Computed values

compound  symmetry  system  experimental value  functional  remark  result
BC$_{2}$Li$_{3}$  P$\bar{3}$m1  -  -  r²SCAN, from the optical spectrum  -  plasma frequency of the conduction electrons 4.09 eV
Y2Ni6B  Fm-3m  -  -  r²SCAN  -  relative change in magnetic moment per unit volumetric strain, (dM/M)/(dV/V) 1.51; modulus of hydrostatic compression 148 GPa
La$_{4}$MnOS$_{6}$(10$\bar{1}$0) surface  P6$_{3}$mc  outermost layer half a layer of Mn, subsurface S  -  r²SCAN  -  sphere-integrated magnetic moment of the topmost manganese atoms 4.02 Bohr magnetons
FInO$_{3}$Te  P2$_{1}$/c  -  -  r²SCAN+rVV10  -  rms displacement of In along the a axis at 298 K 0.099 angstrom; rms displacement u$_{rms}$ of In along [010] at T = 298 K 0.080 angstrom; 298 K rms displacement ⟨u_c²⟩^(1/2) of indium atoms 0.083 angstrom; rms displacement of Te along the a axis at 298 K 0.091 angstrom; rms displacement u$_{rms}$ of Te along [010] at T = 298 K 0.083 angstrom; 298 K rms displacement ⟨u_c²⟩^(1/2) of tellurium atoms 0.086 angstrom
Be$_{2}$CuGaTe$_{4}$  I$\bar{4}$2m  -  -  r²SCAN+rVV10  -  VB1–VB2 splitting 0.00 eV
CaS$_{3}$Sc$_{2}$(10$\bar{1}$1) surface  P$\bar{3}$m1  outermost layer S, subsurface Sc  -  r²SCAN  -  electron work function 3.83 eV
Cs$_{2}$Fe$_{2}$K$_{4}$O$_{5}$  C2/m  -  -  r²SCAN+U shifted to the HSE06 gap  -  threshold energy for direct absorption of 1 per micrometer 3.31 eV; theoretical energy difference ΔE (absorption onset minus band gap) 0.39 eV; threshold energy for direct absorption of 10 per micrometer 3.71 eV; α$_{dir}$(589 nm) 0.00 per μm; ideal solar cell efficiency for a 0.5 μm thick absorber with direct absorption only 2.0 %
In$_{4}$LaY$_{3}$  Pmma  -  -  r²SCAN  -  net magnetic moment μ 0.04 μB per atom
Al$_{7}$Fe$_{5}$La  C2  -  -  MVS  -  D(E) averaged from about 0.4 eV below to about 0.4 eV above E$_{F}$ 0.477 states/eV per atom; DOS spin polarization near E$_{F}$ -40.12 %; maximum site-projected spin moment 2.744 Bohr magnetons
In$_{3}$Ir  Pnma  T = 600 K  -  r²SCAN  -  cutoff frequency for 50% of the phonon heat transport in 100 nm grains 42 cm^-1; cutoff frequency for 90% of the phonon heat transport in 100 nm grains 105 cm^-1
Au$_{2}$K$_{3}$RbSb$_{2}$  Pm  -  -  SCAN+rVV10  -  theoretical widest gap in the density of states around E$_{F}$ 1.117 eV; theoretical highest occupied to lowest unoccupied eigenvalue gap 1.117 eV
UCu2P2O10  C2/m  +1% biaxial strain in the (010) plane  -  SevenNet-0 (machine-learned potential)  -  E$_{strained}$ − E$_{unstrained}$ 0.874 meV/atom; mean biaxial stress (tension positive) 1.016 GPa
Co2PdPt5  I4/mmm  -  -  r²SCAN  -  lowest optical-branch frequency at the BZ center (negative for an imaginary mode) 64.03 cm^-1
Pd$_{6}$TeTi  P4/mmm  -  -  r²SCAN  -  D(E$_{F}$) 0.59 per eV per atom
B$_{2}$MgO$_{6}$Si  R$\bar{3}$  -  -  r²SCAN with spin–orbit coupling  -  valence-band spin splitting 0.00 meV; VB spin-splitting coefficient α 0.00 eV Å; spin splitting Δ$_{CB}$ 0.00 meV; coefficient α of the linear-in-k spin splitting in the conduction band 0.00 eV Å
Cd$_{2}$P$_{3}$SbSn$_{2}$  C2  -  -  r²SCAN+rVV10 and r²SCAN  signs depend on the cell's orientation  e$_{14}$ component of the piezoelectric stress tensor 0.04 C/m2; e$_{16}$ component of the piezoelectric stress tensor 0.03 C/m2; e$_{21}$ component of the piezoelectric stress tensor 0.06 C/m2; e$_{22}$ component of the piezoelectric stress tensor 0.05 C/m2; e$_{23}$ component of the piezoelectric stress tensor -0.07 C/m2; e$_{25}$ component of the piezoelectric stress tensor -0.02 C/m2
Li$_{3}$SbS$_{3}$ (lithium thioantimonate(III))  Pna2$_{1}$  -  -  r²SCAN  -  average vibrational frequency of the lithium atoms 287 cm^-1; average vibrational frequency of the antimony atoms 123 cm^-1; average vibrational frequency of the sulfur atoms 208 cm^-1
MgPRu  Pnma  -  -  r²SCAN  -  D$_{calc}$ 5.94 g/cm³; ΔE vs. competing phases -36 meV/atom; cohesive energy per atom 4.49 eV atom⁻¹; DOS at the Fermi level 0.40 per eV per atom
DyPbPd  P$\bar{6}$2m  -  -  r²SCAN  -  shear modulus of elasticity 41.1 GPa; E-modulus 108 GPa; negative ratio of transverse to axial strain 0.31; D$_{calc}$ 11.7 g/cm³; modulus of hydrostatic compression 93.5 GPa; universal anisotropy 0.46
orthorhombic perovskite magnesium titanium trioxide  Pnma  -  -  r²SCAN  -  44 component of the elastic stiffness tensor in Voigt notation 107 GPa; 55 component of the elastic stiffness tensor in Voigt notation 118 GPa; 66 component of the elastic stiffness tensor in Voigt notation 108 GPa
Br$_{6}$K$_{2}$W  I4/m  -  -  r²SCAN+U+rVV10  -  effective mass of electrons in the (001) plane 0.88 m0
CoCrNi$_{2}$  Pmmn  -  -  r²SCAN  -  formation enthalpy 0.08 eV atom⁻¹
LaAlO3  Cmcm  -  -  r²SCAN  -  hole effective mass along [001] 2.0 m0; hole effective mass along the b axis 3.8 m0
Ba$_{4}$Cs$_{2}$NiSi$_{29}$Zn$_{4}$  I$\bar{4}$  -  -  r²SCAN  -  net magnetic moment μ 0.00 μB per atom
RuCo2Al  -  (110) film, about 8 Å thick  -  HSE06  -  D(E) averaged from about 0.2 eV below to about 0.2 eV above E$_{F}$ 0.382 states/eV per atom; DOS spin polarization near E$_{F}$ -19.98 %; maximum site-projected spin moment 2.001 Bohr magnetons
BFO$_{3}$Pb$_{2}$  P6$_{3}$/m  -  -  r²SCAN  -  298 K rms displacement ⟨u_c²⟩^(1/2) of fluorine atoms 0.217 angstrom; 298 K rms displacement ⟨u_⊥c²⟩^(1/2) of fluorine atoms 0.138 angstrom
C$_{15}$La$_{12}$Mn$_{5}$  P$\bar{6}$2m  -  -  r²SCAN  -  net magnetic moment μ 0.00 μB per atom
AgCa$_{2}$Zn$_{3}$  Cm  -  -  r²SCAN  -  46 component of the elastic stiffness tensor in Voigt notation 8.2 GPa
Ca$_{3}$O$_{4}$V  P2/c  -  -  r²SCAN  without LO-TO splitting  highest phonon wavenumber at q = 0 (without LO–TO splitting) 507 cm^-1
CH6N6O5  P-1  -  -  r²SCAN+rVV10 shifted to the HSE06 gap  -  long-wavelength refractive index 1.73; high-frequency relative permittivity 2.98; n at 589 nm 1.76; zero-frequency electronic birefringence Δn(0) 0.331; birefringence at 589 nm 0.367; Abbe coefficient 29
RuO$_{4}$ (ruthenium tetraoxide)  C2/c  at 1.5 gigapascals  -  rVV10  without LO-TO splitting  highest phonon wavenumber at q = 0 (without LO–TO splitting) 936 cm^-1
SrNiF6  R-3  -  SrNiF6 (R-3m): volume = 12.02 Å³/atom (diffraction)  r²SCAN  -  average volume per atom 11.9 Å3/atom